Computed values

Formula & Space group & System & Method & net magnetization [μB per atom] & observed \\
\hline
V$_{2}$SiO$_{5}$ & No. 141 & - & r²SCAN & 0.0 & - \\
Nb$_{3}$FeRh$_{2}$ & No. 123 & - & r²SCAN & 0.3 & - \\
Ba$_{2}$AgF$_{6}$ & No. 64 & - & r²SCAN & 0.1 & - \\
Fe$_{2}$Pd$_{3}$Ni$_{3}$ & No. 6 & biaxially strained by +1.5% in the (001) plane, cell otherwise fixed & TASK & 1.2 & - \\
Ti$_{2}$MnRu$_{3}$ & No. 123 & - & WC & 0.5 & - \\
L10 CoPt & - & +2.4% strain along [110], no Poisson relaxation & GGA-PBEsol & 1.1 & unstrained CoPt (P4/mmm): net moment 1.2 μB/atom \\
murdochite-type Mg$_{6}$MnO$_{8}$ & - & - & HSE & 0.0 & - \\
Y$_{2}$Ge$_{2}$O$_{7}$ & No. 14 & - & r²SCAN & 0.0 & - \\
Sr$_{5}$Ca$_{3}$Co$_{6}$Fe$_{2}$O$_{24}$ & No. 1 & - & r²SCAN+U & 0.7 & - \\
LaPtPO & P21/m & - & r²SCAN+rVV10 & 0.0 & - \\
Ni$_{2}$O$_{3}$ & No. 12 & - & HSE & 0.0 & - \\
CsCl-type CoSi & - & under uniaxial strain of +0.5% in the [001] direction & LDA & 0.2 & - \\